DFT results

compound  space group  case  experimental value  theory  result
SnSiO4  I41/amd, no. 141  -  -  PET-OMAD-S (machine-learned potential)  G_VRH 90.75 GPa; aggregate Young's modulus Y (VRH) 236.8 GPa; elastic tensor component C11 364.2 GPa; elastic tensor component C12 60.63 GPa; elastic tensor component C13 142.6 GPa; elastic tensor component C33 430.6 GPa
calcite-type InBO3  -  -  -  PET-OMAD-S (machine-learned potential)  G_VRH 74.04 GPa; aggregate Young's modulus Y (VRH) 192.6 GPa; elastic tensor component C11 319.6 GPa; elastic tensor component C12 134.2 GPa; elastic tensor component C13 105.6 GPa; elastic tensor component C33 185.8 GPa
HgZnS2  P3m1, no. 156  -  -  PBE  G_VRH 21.51 GPa; aggregate Young's modulus Y (VRH) 57.41 GPa; elastic tensor component C11 81.94 GPa; elastic tensor component C12 43.22 GPa
TlGaPAs  R3m, no. 160  -  -  PBEsol  G_VRH 32.36 GPa; aggregate Young's modulus Y (VRH) 82.45 GPa; elastic tensor component C11 109.1 GPa; elastic tensor component C12 39.17 GPa; elastic tensor component C13 32.41 GPa; elastic tensor component C33 120.9 GPa
cadmium dolomite (CdMgC2O6)  -  -  -  PET-OMAD-S (machine-learned potential)  G_VRH 48.00 GPa; aggregate Young's modulus Y (VRH) 125.2 GPa; elastic tensor component C11 220.2 GPa; elastic tensor component C12 87.45 GPa; elastic tensor component C13 69.94 GPa; elastic tensor component C33 117.6 GPa
AlB2-type ZrB2  P6/mmm, no. 191  -  shear modulus 221.2 GPa, Young's modulus 490 GPa (hexagonal, 293 K), C11 567.8 GPa (single crystal, 300 K), C12 56.9 GPa (single crystal, 300 K), C13 121 GPa (hexagonal), C33 436 GPa (hexagonal)  PET-OMat-S (machine-learned potential)  G_VRH 223.3 GPa; aggregate Young's modulus Y (VRH) 504.3 GPa; elastic tensor component C11 529.4 GPa; elastic tensor component C12 38.09 GPa; elastic tensor component C13 123.9 GPa; elastic tensor component C33 408.8 GPa
HfTaNbC3  P3m1, no. 156  -  -  MACE-MPA-0 (machine-learned potential)  G_VRH 208.6 GPa; aggregate Young's modulus Y (VRH) 517.2 GPa; elastic tensor component C11 593.6 GPa; elastic tensor component C12 181.8 GPa; elastic tensor component C13 209.6 GPa; elastic tensor component C33 590.9 GPa
Y2BiAs  P4/mmm, no. 123  -  -  PET-OMAD-S (machine-learned potential)  G_VRH 39.14 GPa; aggregate Young's modulus Y (VRH) 97.58 GPa; highest Γ-point phonon frequency of the simulation cell 190.0 cm^-1; energy of mixing ΔE_mix (reference states: YAs and YBi, both in space group Fm-3m) 89.75 meV/atom; Voigt-Reuss-Hill Poisson ratio ν_VRH 0.246; polycrystalline longitudinal sound velocity 4.058 km/s
Ga4PN3  P-43m, no. 215  -  -  PET-OMAD-S (machine-learned potential)  G_VRH 78.29 GPa; aggregate Young's modulus Y (VRH) 198.2 GPa; highest Γ-point phonon frequency of the simulation cell 556.8 cm^-1; energy of mixing ΔE_mix (reference states: GaP and GaN, both in space group F-43m) 192.9 meV/atom; Voigt-Reuss-Hill Poisson ratio ν_VRH 0.266; Vickers hardness (empirical model) 11.82 GPa
rutile-type OsO2  -  -  -  PET-OMAD-S (machine-learned potential)  G_VRH 83.02 GPa; aggregate Young's modulus Y (VRH) 227.3 GPa; elastic tensor component C11 307.9 GPa; elastic tensor component C12 280.4 GPa; elastic tensor component C13 217.9 GPa; elastic tensor component C33 618.4 GPa
dolomite CaMgC2O6  R-3, no. 148  pressure: 4 GPa  CaMgC2O6 (dolomite, R-3) at ambient pressure: shear modulus 45 GPa (isotropic polycrystal average), Young's modulus 116.6 GPa, C11 205 GPa (298 K), C12 71 GPa (298 K), C13 57.4 GPa (298 K)  PBEsol  G_VRH 49.19 GPa; aggregate Young's modulus Y (VRH) 129.2 GPa; elastic tensor component C11 235.1 GPa; elastic tensor component C12 88.62 GPa; elastic tensor component C13 79.47 GPa
Sc2GeSiO7  Cm  -  -  MACE-MPA-0 (machine-learned potential)  G_VRH 59.84 GPa; aggregate Young's modulus Y (VRH) 158.2 GPa